First-principles data

1. Te₂SeSO₈ [Cm], +3% biaxial strain in the (010) plane: r2SCAN out-of-plane strain normal to (010) -0.245 %
2. (001) In₂HfCl₂Br₄ surface [C2/m], 11.9 Å film: optB88-vdW (remark: doubtful: it includes the strain energy of another functional's geometry) γ_surf 0.16 J/m²
3. SnO on MoSTe: HSE06 with r2SCAN's spin-orbit shift theoretical energy gap of the bottom layer 1.49 eV, theoretical energy gap of the top layer 3.96 eV
4. CsGdCdSe₃ [Cmcm]: RPBE enthalpy of formation -1.35 eV per atom
5. SrSc₂S₄ [Cmcm]: r2SCAN volume per atom 21.7 Å³/atom; vs measured: SrSc2S4 (Pnma): volume 21.44 Å³/atom (diffraction)
6. (101) SrSn₂Se₃ surface [Immm], SnSe-terminated, with SrSe beneath, from the bulk band edges: r2SCAN+rVV10 surface EA 3.42 eV
7. Si₅As₆O₂₅ [R3]: r2SCAN ρ 3.43 g/cm^3, energy relative to competing phases 38 meV/atom, cohesion energy 5.03 eV per atom
8. Ba₂Cu₂HfSe₅ [C2/m]: HSE06 + spin-orbit coupling σ/τ in the direction of maximum conductivity at zero doping and T = 600 K 0.010 ×10¹⁸ per Ω m s, σ/τ in the direction of maximum conductivity at zero doping and T = 900 K 0.18 ×10¹⁸ per Ω m s